Simulation summary

BaTl4 (C2/m) by r²SCAN -> formation energy -0.3 eV per atom
Heusler Ni2NbAl by MS2 -> formation energy -0.4 eV per atom
C15H13Br2CoN5S (P-1) by r2SCAN+rVV10 -> formation energy 0.0 eV per atom
SrPbO2 (P-3m1) by PBEsol -> formation energy -1.8 eV per atom
Fe2InS2 (I4/mmm) by vdW-DF2 (remark: doubtful: it includes the strain energy of another functional's geometry) -> formation energy -0.2 eV per atom
Cd5HgO6 (C2/m) by r2SCAN+D3(BJ)-ATM -> formation energy -1.1 eV per atom
C3H6Cl4CuN2O (P21/c) by r2SCAN+rVV10 -> formation energy -0.5 eV per atom
ScPt2Be3 (P6/mmm) by r²SCAN -> formation energy -0.8 eV per atom
Au3C (R-3m) by HSE06 -> formation energy 0.9 eV per atom
KAuBr3 (C2/m) by vdW-DF3-opt2 (remark: doubtful: it includes the strain energy of another functional's geometry) -> formation energy -1.0 eV per atom
K2AgIrCl6 (R-3) by r2SCAN+rVV10 -> formation energy -1.4 eV per atom
Ca7CrSn4Se16 (C2/m) by HSEsol -> formation energy -1.3 eV per atom
wurtz-stannite Cu2HgSiS4 by r²SCAN -> formation energy -0.5 eV per atom
molybdenum pentafluoride (C2/m) by PET-OMATPES (a learned potential that was trained on r2SCAN), at its own relaxed structure and not DFT's -> formation energy -2.7 eV per atom [lab value: formation enthalpy -1385 kJ/mol, or -2.392 eV/atom]
Cr3W2O15 (I-4) by r²SCAN -> formation energy -1.9 eV per atom
PtZn2Ga (P63/mmc) by r2SCAN+SOC -> formation energy -0.4 eV per atom
Sr6MgPd (Amm2) by r²SCAN -> formation energy -0.1 eV per atom
C12H10ClIN2 (P-1) by r2SCAN+rVV10 -> formation energy 0.0 eV per atom
V3Zn4 (P6/mmm) by vdW-DF-cx -> formation energy 0.2 eV per atom
Pt7Cu (Fm-3m) by AM05 -> formation energy -0.1 eV per atom
GdFeO3 (Pnma) by vdW-DF3-opt2 -> formation energy -2.6 eV per atom [lab value: formation enthalpy -1360 kJ/mol (298.15 K, solid-state electrochemical cells and DSC)]
AgGe2SbTe4 (Fmm2) by r2SCAN+rVV10 -> formation energy -0.1 eV per atom
Rb2Na2HfTe4 (C222) by r²SCAN -> formation energy -1.1 eV per atom
LaCoTeO6 (P312) by r²SCAN -> formation energy -2.0 eV per atom